Simulation summary

At the MEAM (force field) level, Mn2CoNi in #47 (-0.5% (001) biaxial strain) shows an average volume per atom of 11 Å3/atom.
At the PET-OMat-S (machine-learned potential) level, TaVN2 in P-6m2 (remark: without LO-TO splitting) shows a maximum zone-center phonon frequency (no LO-TO splitting) of 629 1/cm.
According to r2SCAN, HfTaVC2 in #160 (keeping the TiTaVC2 lattice) has a ρ × λ parallel to the c axis of 26.28 10⁻¹⁶ Ω m².
At the r2SCAN level, rock-salt YS in Fm-3m (at 0.5 GPa) shows a density of states N(E) averaged over approximately E_F ± 0.2 eV of 0.436 states/eV per atom and an average band velocity magnitude at E_F of 9.073 10⁵ m/s.
According to phonons alone in PBEsol, at 300 K, ZrGa2 in Cmmm has an electron mean free path at room temperature of 9.7 nm.
According to PBEsol, AlIn in #123 (remark: doubtful: the cell and its end members may not have kept one structure) has an alloy formation energy referenced to the I4/mmm phases of indium and aluminum of 167.6 meV per atom.
At the HSEsol level, Mg3Si2S7 in #1 shows a calculated direct band gap of 4.29 eV, a density of 2.20 g/cc and an energy relative to competing phases of 97 meV per atom.
At the r2SCAN level, full-Heusler ScAu2Al shows a calculated band-gap energy of 0.0 eV. Experimentally, it has a band gap of 0 eV (a metal, no gap).
At the optB88-vdW level, rutile RuO2 (at 6 GPa) shows a density of states N(E) averaged over approximately E_F ± 0.2 eV of 0.540 states/eV per atom.
According to PBEsol, Hg3STe2 in #119 has a G_Hill of 13.43 GPa, an E_VRH of 36.74 GPa, a stiffness matrix element C11 of 72.04 GPa, a stiffness matrix element C12 of 28.53 GPa, a stiffness matrix element C13 of 40.78 GPa and a stiffness matrix element C33 of 54.81 GPa.
According to PBEsol+D3, GaAl2P2N in Cm (remark: doubtful: it includes the strain energy of another functional's geometry) has a formation energy per atom of -0.7 eV atom⁻¹.
At the r²SCAN+rVV10 level, YZn6Ga2 in #123 shows a density of 7.13 g/cc, an energy relative to competing phases of 48 meV per atom, a crystal binding energy relative to isolated atoms of 2.53 eV atom⁻¹ and a DOS at the Fermi level of 0.22 per eV per atom.